Simulation summary

ScGe [Pnma]
functional: r2SCAN meta-GGA
bare Drude plasma energy: 3.73 eV
lowest bare plasma energy over all polarisations: 2.10 eV
energy of the lowest plasmon mode: 16.21 eV
solar absorptivity of the opaque material: 50 %
daylight transmittance of a 10 nm film: 28 %
width of the hyperbolic frequency range: 0.24 eV

K3NO4 [Pnma]
functional: r2SCAN shifted to the HSE06 gap
n(0): 1.58
high-frequency dielectric constant ε∞: 2.49
real refractive index (589 nm): 1.59
long-wavelength birefringence: 0.003
double refraction for 589 nm light: 0.004
νd: 64

MgHgCd2S4 [I-42m], In on Cd's site
functional: HSE06 hybrid DFT
(+1/0) defect level above the top of the valence band: 2.19 eV
donor ionization energy (+1/0): 0.03 eV

Ni2AuSn [Fm-3m]
functional: r2SCAN meta-GGA
volume: 14.5 Å^3/atom

Sc6TcTl2 [P-62m]
functional: r2SCAN meta-GGA
minimum scandium–technetium bond distance d_min: 2.67 Å
minimum scandium–thallium bond distance d_min: 3.08 Å

Hf3TiN4 [Pmm2]
functional: DFT (PBEsol)
E_f: -1.82 eV per atom

Hf3Co6P5 [Pmmn]
functional: r2SCAN meta-GGA
net magnetic moment μ: 0.05 μ_B/atom

ScRuAs [Ima2]
functional: r2SCAN meta-GGA
volume: 16.1 Å^3/atom

Au3Zn2 [I4/mmm]
functional: r2SCAN meta-GGA
remark: without LO-TO splitting
highest Γ-point phonon frequency: 165 1/cm

rock-salt YP [Fm-3m]
functional: r2SCAN + SOC
remark: The undoped crystal's own electrons and holes change the coefficient by 10 μV/K or more up to 10²⁰ per cm³ at 300 K, up to 10²⁰ at 600 K and up to 10²¹ at 900 K, and the second set's often at heavier doping and lower temperature too. Those values, of which some even have their sign reversed, hang on the overlap, and on giving electrons and holes the same relaxation time. r2SCAN can close a real gap. HSE06 gives these bands no gap
relaxation-time-normalized electrical conductivity of the undoped crystal at 300 K: 58 ×10¹⁸ per Ω m s
relaxation-time-normalized electrical conductivity of the undoped crystal at 600 K: 60 ×10¹⁸ per Ω m s
relaxation-time-normalized electrical conductivity of the undoped crystal at 900 K: 63 ×10¹⁸ per Ω m s

P63/mmc Zn(0001)/I4mm BaSrTi2O6(110) [perovskite (100)] interface
functional: r2SCAN+rVV10
remark: this method failed a lab check: work of separation
W_sep: 0.66 J m-2

GaAs/Mg0.6875Hg0.3125S heterostructure on GaAs(110)
functional: HSE06 + SOC
remark: this method failed a lab check: barrier for electrons
CBO (Mg0.6875Hg0.3125S − GaAs): -0.309 eV

FePd5Ga2 [Pbam]
functional: r2SCAN meta-GGA
magnetization: 0.39 T
spin polarisation at the Fermi level: -54 %

BaS3 [P-421m], under biaxial strain of +1% in the (001) plane
functional: HSE06 hybrid DFT
calculated minimum direct band gap: 2.504 eV
strain energy Es: 1.117 meV per atom
average of the two in-plane principal stresses (tension taken as positive): 0.791 GPa
measured: BaS3 (P-421m): optical gap 2.6 eV (give or take 0.1, at room temperature, from a Tauc plot of transmittance, on a polycrystalline film)

Ba2MgRh [R3m]
functional: r2SCAN+rVV10
ρ_calc: 4.37 g cm⁻³

LaFeTeO6 [P-31c]
functional: r2SCAN+U
averaged La self-IFC: 144 N/m
averaged Fe self-IFC: 266 N/m
averaged Te self-IFC: 740 N/m
averaged O self-IFC: 213 N/m

C12H11ClN4O [P-1]
functional: r2SCAN+rVV10
energy above hull (E_hull): 227 meV per atom
atomisation energy per atom: 5.01 eV per atom
ρ_calc: 1.52 g cm⁻³

KLiPuO3 [P21/m]
functional: r2SCAN meta-GGA
net magnetic moment μ: 0.67 μ_B/atom

TiRhSn [P-62m]
functional: r2SCAN meta-GGA
density of states at the Fermi level with spin-orbit coupling: 0.35 per eV per atom

C6H8CuN6O8 [P21/c]
functional: HSE06 hybrid DFT
maximum absolute site-projected moment within Cu spheres: 0.77 Bohr magnetons

LiLaPd2 [Pmmn]
functional: r2SCAN meta-GGA
G: 20 GPa
modulus of elasticity: 54 GPa

TmPt3 [Pm-3m]
functional: DFT (PBE)
E_f: -1.06 eV per atom
measured: formation enthalpy -364 kJ/mol (by direct synthesis calorimetry)

Ti2Sn3S4Se6 [Cm], two-dimensional (2D) nanosheet, 1-layer-thick film
functional: PET-OMat-S+D3(BJ) (machine-learned potential)
cleavage energy Ecl: 0.38 J m-2

Ag2Al2Se3S [C2]
functional: DFT (PBEsol)
volume: 23.1 Å^3/atom